r2SCAN+U gives NaCoScCl6 [P-31c] an energy above hull of 3 meV/atom and a density of 2.62 g/cm³. r2SCAN+rVV10 predicts that triclinic K2As2Se3S [P1] has an energy above hull of 27 meV/atom, a cohesive energy of 3.10 eV/atom and a density of 3.48 g/cm³. r2SCAN gives half-Heusler FeZrTe an energy above hull of 250 meV/atom, a cohesive energy of 4.65 eV/atom, a density of 8.21 g/cm³ and a formation energy with spin-orbit coupling of -0.435 eV/atom. r2SCAN predicts that tetragonal LiHgInF6 [P4_2nm] has an energy above hull of 40 meV/atom, a cohesive energy of 3.55 eV/atom, a density of 5.88 g/cm³ and a formation energy with spin-orbit coupling of -2.458 eV/atom. r2SCAN gives RbK2GdNb2O8 [P-3m1] an energy above hull of 17 meV/atom, a cohesive energy of 5.82 eV/atom and a density of 4.14 g/cm³. r2SCAN predicts that monoclinic Cu2MgSiSe3S [Cm] has an energy above hull of 20 meV/atom, a cohesive energy of 3.78 eV/atom and a density of 4.43 g/cm³. r2SCAN+rVV10 predicts that monoclinic SiTeS [P2_1/c] has an energy above hull of 28 meV/atom, a cohesive energy of 3.86 eV/atom, a density of 3.57 g/cm³ and a formation energy with spin-orbit coupling of -0.385 eV/atom. r2SCAN+rVV10 predicts that triclinic RbSbH2Cl8 [P-1] has an energy above hull of 32 meV/atom, a cohesive energy of 2.65 eV/atom, a density of 2.55 g/cm³ and a formation energy with spin-orbit coupling of -1.086 eV/atom. r2SCAN+rVV10 predicts that hexagonal Rb3K3Te4S2 [P-62m] has an energy above hull of 53 meV/atom, a cohesive energy of 2.80 eV/atom, a density of 3.25 g/cm³ and a formation energy with spin-orbit coupling of -1.007 eV/atom. r2SCAN+rVV10 gives In4AsP3 [P-43m] an energy above hull of 4 meV/atom, a cohesive energy of 3.39 eV/atom and a density of 4.98 g/cm³. r2SCAN+rVV10 predicts that monoclinic C6H15NO4 [C2] has an energy above hull of 193 meV/atom, a cohesive energy of 4.16 eV/atom and a density of 1.35 g/cm³. r2SCAN+rVV10 gives trigonal Ag2NpSe3 [P31m] an energy above hull of 56 meV/atom, a cohesive energy of 4.05 eV/atom, a density of 7.42 g/cm³ and a formation energy with spin-orbit coupling of -0.818 eV/atom. r2SCAN+rVV10 gives triclinic C12H4O2S5 [P-1] an energy above hull of 327 meV/atom, a cohesive energy of 5.30 eV/atom and a density of 1.93 g/cm³. r2SCAN predicts that CsBa2PuO5 [Immm] has an energy above hull of 0.0 meV/atom, a cohesive energy of 5.32 eV/atom, a density of 6.75 g/cm³ and a formation energy with spin-orbit coupling of -2.884 eV/atom. r2SCAN+rVV10 predicts that rhombohedral Li4Dy3TmTe8 [R-3m] (remark: 4f levels left out) has an energy above hull of 1 meV/atom, a density of 6.30 g/cm³ and a formation energy with spin-orbit coupling of -1.505 eV/atom. r2SCAN+rVV10 predicts that K3Y2ScSe6 [C2/m] has an energy above hull of 7 meV/atom, a cohesive energy of 4.65 eV/atom and a density of 4.08 g/cm³. r2SCAN predicts that orthorhombic sodium tantalum oxide [Cmcm] has an energy above hull of 0.0 meV/atom, a cohesive energy of 6.41 eV/atom, a density of 7.11 g/cm³ and a formation energy with spin-orbit coupling of -2.893 eV/atom. When NaTaO3 (Pnma) is measured, the density is 7.127 g/cm³ (single crystal). When NaTaO3 (orthorhombic perovskite, Pnma) is measured, the formation enthalpy is -1378 kJ/mol (powder, 298 K, oxide melt solution calorimetry with thermochemical cycle). r2SCAN+rVV10 predicts that BN [Fmm2] has an energy above hull of 0.0 meV/atom, a cohesive energy of 6.96 eV/atom and a density of 2.31 g/cm³. When BN (phase not stated) is measured, the cohesive energy is 6.68 eV per atom (heats of formation). When BN (zincblende, F-43m) is measured, the density is 3.49 g/cm³ (ceramic, sintered compact). r2SCAN+rVV10 gives RbTlGa2Cl8 [R-3] an energy above hull of 5 meV/atom, a cohesive energy of 3.25 eV/atom, a density of 3.39 g/cm³ and a formation energy with spin-orbit coupling of -1.584 eV/atom. r2SCAN predicts that tetragonal copper magnesium tin sulfide [I-42m] has an energy above hull of 19 meV/atom, a cohesive energy of 3.80 eV/atom, a density of 4.01 g/cm³ and a formation energy with spin-orbit coupling of -0.730 eV/atom. r2SCAN+rVV10 predicts that triclinic CdAl2Te2Se2 [P1] has an energy above hull of 18 meV/atom, a cohesive energy of 3.49 eV/atom, a density of 4.75 g/cm³ and a formation energy with spin-orbit coupling of -0.734 eV/atom. r2SCAN+U gives Sr3Fe2TeO9 [P-3c1] an energy above hull of 0.0 meV/atom, a density of 5.78 g/cm³ and a formation energy with spin-orbit coupling of -2.350 eV/atom. r2SCAN+rVV10 gives orthorhombic Ba2FeS3 [Pnma] an energy above hull of 21 meV/atom, a cohesive energy of 4.93 eV/atom and a density of 4.50 g/cm³. r2SCAN+rVV10 predicts that C9H16N3O2P [P21] has an energy above hull of 236 meV/atom, a cohesive energy of 4.43 eV/atom and a density of 1.49 g/cm³. r2SCAN+U gives cubic Ba2UMoO6 [Fm-3m] an energy above hull of 0.0 meV/atom and a density of 7.57 g/cm³. r2SCAN+U predicts that triclinic CdCr2(P2O7)2 [P-1] has an energy above hull of 0.0 meV/atom and a density of 3.86 g/cm³. r2SCAN gives Sr3Ga3TaSi2O14 [P321] an energy above hull of 0.0 meV/atom, a cohesive energy of 6.01 eV/atom, a density of 5.11 g/cm³ and a formation energy with spin-orbit coupling of -2.925 eV/atom. In the lab, it shows a density of 5.12 g/cm³ (langasite type, single crystal, 298 K). r2SCAN+rVV10 gives monoclinic C4H14Al2N2O10P2 [P2_1/c] an energy above hull of 71 meV/atom, a cohesive energy of 4.72 eV/atom and a density of 2.17 g/cm³. r2SCAN+rVV10 predicts that cubic Fr2NaSbBr6 [Fm-3m] has an energy above hull of 10 meV/atom, a density of 4.94 g/cm³ and a formation energy with spin-orbit coupling of -1.474 eV/atom. r2SCAN+rVV10 gives K2Na2HgP2 [R-3m] an energy above hull of 26 meV/atom, a cohesive energy of 2.15 eV/atom, a density of 3.00 g/cm³ and a formation energy with spin-orbit coupling of -0.452 eV/atom. r2SCAN predicts that rhombohedral K2CeTe3O12 [R-3m] has an energy above hull of 41 meV/atom, a cohesive energy of 4.28 eV/atom, a density of 4.51 g/cm³ and a formation energy with spin-orbit coupling of -1.682 eV/atom. r2SCAN predicts that SrZr(AsO4)2 [C2/m] has an energy above hull of 14 meV/atom, a cohesive energy of 5.37 eV/atom and a density of 4.22 g/cm³.